MgCuGa [Pnma] by r²SCAN => size of the Cu NMR quadrupolar coupling CQ 15.8 MHz, highest nuclear quadrupole resonance frequency of copper 8.29 MHz, EFG Vzz (Ga) -4.15 ×10²¹ V/m², (Vxx − Vyy)/Vzz at the Ga site 0.25, size of the Ga NMR quadrupolar coupling CQ 17.2 MHz, highest nuclear quadrupole resonance frequency of gallium 8.67 MHz
Cs4O7V2 [C2/m, #12] by r²SCAN => effective hole mass along a direction 5° from the a axis 6.5 m_e, b-axis hole mass mh,b 13 m_e
Y4Ag2AuGa [R-3m] by r²SCAN => C_abs/V of a small sphere in water (400–700 nm) 20 μm²/μm³, C_abs/V of a small sphere in water (700–1350 nm) 9.2 μm²/μm³
O6ThV2 [C2/m, #12] by r²SCAN+U shifted to the HSE06 gap => photon energy at which the direct absorption coefficient reaches 1 μm⁻¹ 2.89 eV, calculated blueshift of the absorption onset from the bandgap 0.21 eV, photon energy at which the direct absorption coefficient reaches 10 μm⁻¹ 2.98 eV, optical absorption coefficient for vertical transitions at a wavelength of 589 nm 0.00 per μm, photovoltaic efficiency limit of a 0.5 μm film from direct optical transitions 5.5 %
Cs2Li2NpSe4 [C2/m] by r²SCAN+rVV10 shifted to the HSE06 gap => RI at 589 nm (5° from the c axis) 2.29, b-axis refractive index at 589 nm 2.45, n(589 nm) nearly ⊥ bc 2.51
β-ClNZr, 300 K by r²SCAN+rVV10 => lattice contribution to the thermal conductivity parallel to a 20 W m⁻¹ K⁻¹, κL along b 20 W m⁻¹ K⁻¹, c-axis lattice thermal conductivity 1.9 W m⁻¹ K⁻¹
K2Mg(CO3)2 [R-3m] by vdW-DF2 => unit-cell parameter a 5.231 Å, c 17.566 Å; vs expt.: a = 5.155, c = 17.31 Å (298 K, synchrotron powder XRD)
Be2N3P [Cmc21, #36] by r²SCAN (remark: without LO-TO splitting) => ω_max(Γ) 1025 cm⁻¹